Calculated properties

- orthorhombic Cu3Au3Al2 (space group Immm, orthorhombic): r2SCAN meta-GGA Re εr at 633 nm wavelength -15, Im(ε) at 633 nm 8.6
- orthorhombic GdPd2Si (space group Pnma, orthorhombic): r2SCAN meta-GGA density of states at the Fermi level 0.40 per eV per atom
- single-layer SnSe supported on TiN(100): r2SCAN+rVV10 with HSE06 band edges (remark: the sheet didn't stay whole; this method failed a lab check: a barrier's change between two contacts, against spectra) Schottky barrier height for electrons 0.0389 eV, Schottky barrier height for holes 1.51 eV
- β-SnSe (space group Cmcm, orthorhombic): r2SCAN+rVV10 mh* along c 0.068 m₀, mh* (∥ a) 0.12 m₀, mh* along b 0.48 m₀; vs measured: SnSe (orthorhombic Pnma layered): hole mass = 0.16 m_e (single crystal, along c, 20 K, ARPES); SnSe (orthorhombic, Pnma): hole mass = 0.15 m_e (density-of-states)
- orthorhombic ErIrGe2 (space group Immm, orthorhombic): r2SCAN meta-GGA colour parameter L* 72, CIELAB red-green coordinate a* 0.00, b* value 0.00, C* value in CIELAB color space 1
- YPt2ZnGa (space group I-4m2): r2SCAN meta-GGA intensity reflection coefficient at 450 nm 41 %, intensity reflection coefficient at 550 nm 54 %, intensity reflection coefficient at 633 nm 69 %, intensity reflection coefficient at 650 nm 68 %
- tetragonal Ag2WTe4 (space group I-42m, tetragonal): DFT-LDA softest optical mode frequency at q = 0 (negative if unstable) 45.30 cm⁻¹
- monoclinic ZrO2 (space group P21/c), O vacancy, site 4e at 0.43 0.17 0.66: r2SCAN with HSE06 band edges (remark: further charges may be stable) zero-phonon line for hole capture in charge state +1 3.55 eV, average vibrational quantum for hole capture by a center of charge +1 53 meV, luminescence band maximum for radiative capture of a hole by the defect with charge +1 2.53 eV
- orthorhombic Fe2Ni (space group Pnma, orthorhombic): r2SCAN meta-GGA average partial charge on iron by Bader partitioning 0.20 e, average partial charge on nickel by Bader partitioning -0.39 e
- trigonal CsNdGeI6 (space group P312, trigonal): HSE06 hybrid DFT (remark: 4f levels left out) calculated minimum direct band gap 3.50 eV, calculated band gap including spin-orbit coupling 3.33 eV, calculated minimum vertical band gap in the presence of SOC 3.34 eV
- ScTi4Zn5 (space group P4/mmm): r2SCAN meta-GGA (remark: The state that began with all its spins parallel has moments of quite other sizes and reversed spins on Ti2, and lies 16 meV per spin above this order in r2SCAN, which is far less than spins in those directions do in the model. So its spins don't follow the model, and none of these values can be relied on) Curie–Weiss θ -64 K
- LiIn2Ga4 (space group Fmmm): r2SCAN meta-GGA shear modulus 14 GPa, Young's modulus 38 GPa